1. In₃BiS₄ [#9], Ni_Bi center: r²SCAN+rVV10 with HSE06 band edges zero-phonon line for electron capture in charge state +2 0.85 eV, Franck–Condon relaxation energy on electron trapping by the +2 charge state 0.35 eV, mean phonon energy ħω for electron capture at q = +2 21 meV, lower-bound Huang-Rhys factor for capture of an electron by the defect with charge +2 16.9, classical nonradiative multiphonon (NMP) barrier for electron capture in charge state +2 0.17 eV, free-to-bound emission peak (radiative electron capture, initial q = +2) 0.49 eV
2. GeSb₂Te₄ [#160]: r²SCAN+D4 sliding barrier ΔE_slide 2.27 meV/Å², interlayer slip barrier (harder-to-shear interface if there are two) 2.27 meV/Å²
3. MoTlK₂F₆ [#14]: r²SCAN+U modulus of the Mo atomic spin moment with SO coupling 1.75 Bohr magnetons, total spin magnetic moment with spin-orbit coupling 3.00 μB per formula unit
4. BaLi₃NaB₆O₁₂ [#148]: r2SCAN meta-GGA electric field gradient (EFG) V_zz at sodium nuclei 1.26 ×10²¹ V/m², electric field gradient asymmetry η at the sodium nucleus 0.00, absolute value of the nuclear quadrupole coupling constant of sodium 3.17 MHz, Na NQR frequency ν_NQR (highest line) 1.58 MHz, electric field gradient (EFG) V_zz at lithium nuclei 0.23 ×10²¹ V/m², electric field gradient asymmetry η at the lithium nucleus 0.38
5. Zn2Sn2AsP3 [C2]: r2SCAN meta-GGA rms displacement u_rms of Zn along [100] at T = 298 K 0.103 angstrom, rms displacement of Zn along the b axis at 298 K 0.104 angstrom, rms thermal displacement of Zn atoms parallel to c at 298 K 0.103 angstrom, rms displacement u_rms of Sn along [100] at T = 298 K 0.089 angstrom, rms displacement of Sn along the b axis at 298 K 0.091 angstrom, rms thermal displacement of Sn atoms parallel to c at 298 K 0.090 angstrom
6. WOF₄ [#2]: B3LYP (remark: it relaxed far from the starting structure) average volume per atom 29 Å³/atom [experimental value: WOF4 (C2/m): volume = 14.86 Å³/atom (diffraction)]
7. Au₃Rb₂ [#71]: r2SCAN meta-GGA ε_1 at 633 nm 0.94, imaginary permittivity ε″ at 633 nm 8.5
8. SnInRu₂ [#123]: r2SCAN meta-GGA average volume per atom 16 Å³/atom
9. Ni₂MgP [#62]: PBEsol+DMFT at 600 K with a fixed double counting DMFT magnetic-ion character of the band-edge states (lesser of the two edge values, 0 if there is no gap or a broad band defines it) 0.00 %
10. Nb₇Ge [#139], +3% uniaxial strain along [110]: r2SCAN meta-GGA avg. transverse strain ε_T -1.129 %
11. CoMgB₄ [#55]: GGA-PBEsol resistivity ρ at 300 K 30 μΩ cm
12. Hf5Zr2Co2Pd [P4/mbm]: r2SCAN meta-GGA ε_1 at 633 nm 3.9, imaginary permittivity ε″ at 633 nm 22
13. C4H4GaI3N2 [P-1]: DFT-LDA m_e* 5.07 m_e
14. C₉H₁₈CoN₃OS₂ [#2]: r²SCAN+rVV10 calculated VBM–CBM gap 1.4 eV
15. PtNiFeTa [#47]: r2SCAN meta-GGA colour parameter L* 80, colour parameter a* 2, CIELAB b* 0.00, C* value in CIELAB color space 2
16. CdTiP₂O₈ [#12]: r2SCAN meta-GGA energy offset between the first and second valence bands 0.39 eV